Computed values

With r²SCAN, we obtain for Pd2CdCuO4 (space group P42/mmc) a density of 8.18 g/cm³, an energy above competing phases of 33 meV/atom, a cohesive energy of 3.85 eV/atom and a states at Fermi level of 0.21 per eV per atom.
Calculations on Al2Cu3Y (space group Cmmm) with r²SCAN yield a density of 5.89 g/cm³, an energy above competing phases of -11 meV/atom, a cohesive energy of 4.28 eV/atom and a states at Fermi level of 0.38 per eV per atom.
Calculations on Zn2SrP2 (space group P-3m1) with LAK yield a density of 4.39 g/cm³ and an energy above competing phases of -104 meV/atom.
With r²SCAN, we obtain for VGdO4 (space group P3121) a density of 4.68 g/cm³, an energy above competing phases of 123 meV/atom and a cohesive energy of 6.47 eV/atom. Experimentally, VGdO4 (zircon, I41/amd) has a density of 5.48 g/cm³ (single crystal).
With r²SCAN, we obtain for InLi3P2 (space group I-42d) a density of 3.03 g/cm³, an energy above competing phases of -54 meV/atom and a cohesive energy of 3.03 eV/atom.
Calculations on ordered Ge0.75Si0.25O2 (space group Cmmm) with r²SCAN yield a density of 5.81 g/cm³, an energy above competing phases of 50 meV/atom and a cohesive energy of 5.32 eV/atom.
Calculations on Cd2Ni7B7 (space group Imma) with r²SCAN yield a density of 7.66 g/cm³, an energy above competing phases of 34 meV/atom, a cohesive energy of 5.06 eV/atom and a states at Fermi level of 0.29 per eV per atom.
Calculations on VLiCs2Cl6 (space group P-3m1) with r2SCAN+U+rVV10 yield a density of 3.37 g/cm³ and an energy above competing phases of -41 meV/atom.
Calculations on Y3C6S2 (space group P-3m1) with r²SCAN yield a density of 4.20 g/cm³, a cohesive energy of 6.61 eV/atom and a states at Fermi level of 0.33 per eV per atom.
With r²SCAN, we obtain for Heusler GaFeCo2 a density of 8.86 g/cm³, an energy above competing phases of -14 meV/atom, a cohesive energy of 4.49 eV/atom and a states at Fermi level of 0.34 per eV per atom.
With r2SCAN+D4, we obtain for BrCl (space group Cmcm) a density of 3.27 g/cm³ and an energy above competing phases of -27 meV/atom.
With r²SCAN, we obtain for Li3Al2 (space group R-3m) a density of 1.54 g/cm³, an energy above competing phases of -8 meV/atom, a cohesive energy of 2.58 eV/atom and a states at Fermi level of 0.18 per eV per atom.
Calculations on ICl (space group Cmcm) with rev-vdW-DF2 yield a density of 3.99 g/cm³ and an energy above competing phases of 16 meV/atom. When ICl (α, P21/c) is measured, the density is 3.85 g/cm³ (273 K).
With r²SCAN, we obtain for pyrite-type CdO2 a density of 6.39 g/cm³, an energy above competing phases of 177 meV/atom and a cohesive energy of 2.92 eV/atom.
Calculations on MnSb2O4 (space group P42/mbc) with r²SCAN yield a density of 5.27 g/cm³, an energy above competing phases of 9 meV/atom and a cohesive energy of 4.39 eV/atom. Experiment gives it a density of 5.31 g/cm³ (Pb3O4 type, X-ray density).
With r²SCAN, we obtain for BiLaF8 (space group Cccm) a density of 4.49 g/cm³, an energy above competing phases of 29 meV/atom and a cohesive energy of 4.26 eV/atom.
Calculations on AgI (space group Fm-3m) with r2SCAN+D4 yield a density of 6.91 g/cm³ and an energy above competing phases of 21 meV/atom. Experimentally, AgI (cubic) has a density of 5.683 g/cm³ (303 K).
Calculations on ZrLiNF2 (space group P3m1) with rev-vdW-DF2 yield a density of 4.15 g/cm³ and an energy above competing phases of 214 meV/atom.
With GGA-PBEsol, we obtain for L12 InAg3 ((001) biaxial strain, ε = -0.5%) (remark: doubtful: the k-mesh, or the interpolation on it, may be too coarse) a density of 10.23 g/cm³, a longest distance from In to its first shell of neighbours of 2.939 Å and a strain normal to the (001) plane of 1.266 %.
With GGA-PBEsol, we obtain for bct Sn (space group I4/mmm) a density of 7.457 g/cm³, a mean distance to the nearest neighbour of 3.285 Å, a lattice constant a of 3.495 Å, a lattice constant c of 4.327 Å and a mean distance from the Sn site to its 12 nearest neighbours of 3.355 Å. In the lab, it shows a = 3.182, c = 5.831 Å (diffraction). In the lab, Sn (β (white, body-centred tetragonal), I41/amd) shows a density of 7.29 g/cm³.
Calculations on FeNa2F6 (space group P42/mnm) with r2SCAN+U yield a density of 3.01 g/cm³ and an energy above competing phases of 8 meV/atom.
Calculations on NiTlCs2O4 (space group I-4) with r2SCAN+U yield a density of 6.23 g/cm³ and an energy above competing phases of 70 meV/atom.
Calculations on Pd13Y3Sb2 (space group P4/mmm) with r²SCAN yield a density of 9.80 g/cm³, an energy above competing phases of -6 meV/atom, a cohesive energy of 4.69 eV/atom and a states at Fermi level of 0.24 per eV per atom.
With GGA-PBE, we obtain for BaI8 (space group C2/m) a density of 1.66 g/cm³ and a cohesive energy of 1.96 eV/atom.